Within r2SCAN meta-GGA, CsPbCO3F (P-6m2) (remark: has imaginary modes; without LO-TO splitting) is found to have a top zone-centre optical mode of 1424 cm-1. As measured, CsPbCO3F (P-6m2) has a highest zone-centre phonon of 1407 cm⁻¹ (vibrational spectroscopy).
Within HSE06 hybrid DFT, Bi2Mn2Ba (I4/mmm) (at p = 1 GPa) is found to have a theoretical direct gap Eg,dir of 0.839 eV and a max. atomic spin moment ms of 4.577 μB. As measured, Bi2Mn2Ba (ThCr2Si2-type, I4/mmm) at ambient pressure has an ordered moment of 3.83 μB (single crystal, for Mn, 4 K, single-crystal neutron diffraction).
Within r2SCAN+U shifted to the HSE06 gap, Co3Zn2O8 (P-1) is found to have a theoretical E_onset − Eg of 0.02 eV, a direct absorption edge (α = 10 μm⁻¹) of 2.45 eV, a direct-transition absorption coefficient α(589 nm) of 0.00 per μm and an ideal solar cell efficiency η (thickness L = 0.5 μm, direct absorption) of 18.7 %.
Al5CoNi4 (P4/mmm) was studied in PET-OMat-S (machine-learned potential), where its cell volume per atom equals 11.9 A^3/atom.